DFT results

C40 CrSi2 (P6222, hexagonal)
functional: PET-OMAD-S (machine-learned potential)
entropy at 298.15 K: 53.76 J/(mol K)
experimental value: standard entropy 58.6 J/(mol K) (298 K)

GaAl2PSb2 (P3m1, trigonal)
functional: DFT (PBEsol)
entropy at 298.15 K: 188.88 J/(mol K)

V2Ru (I4/mmm)
functional: PET-OMAD-S (machine-learned potential)
entropy at 298.15 K: 76.14 J/(mol K)

B3As2Sb (P3m1, trigonal)
functional: DFT (r2SCAN)
entropy at 298.15 K: 103.92 J/(mol K)

NbGe2 (I4/mmm)
functional: DFT (r2SCAN)
entropy at 298.15 K: 94.08 J/(mol K)

LuTlS2 (R-3m, rhombohedral)
functional: PET-OMAD-S (machine-learned potential)
entropy at 298.15 K: 179.32 J/(mol K)

Ti2MoNi (P4/mmm, tetragonal)
functional: PET-OMAD-S (machine-learned potential)
entropy at 298.15 K: 120.16 J/(mol K)

WC-type NbN, at 2.5 GPa
functional: DFT (r2SCAN)
entropy at 298.15 K: 27.80 J/(mol K)
experimental value: NbN (phase not stated) at ambient pressure: standard entropy 8.25 cal/(mol K) (298 K)

PbSn2S3 (P-3m1, trigonal)
functional: DFT (PBEsol)
entropy at 298.15 K: 258.84 J/(mol K)

HfO2 (P42/nmc, tetragonal)
functional: PET-OMAD-S (machine-learned potential)
entropy at 298.15 K: 62.49 J/(mol K)
experimental value: HfO2 (P21/c): standard entropy 59.31 J/(mol K) (298.15 K, evaluated compilation)

PbMgSeTe (R3m, rhombohedral)
functional: PET-OMAD-S (machine-learned potential)
entropy at 298.15 K: 180.48 J/(mol K)

TeO3 (R-3c, rhombohedral), at 4 GPa
functional: PET-OMAD-S (machine-learned potential)
entropy at 298.15 K: 68.72 J/(mol K)
experimental value: TeO3 (R-3c) at ambient pressure: standard entropy 63.48 J/(mol K) (298 K)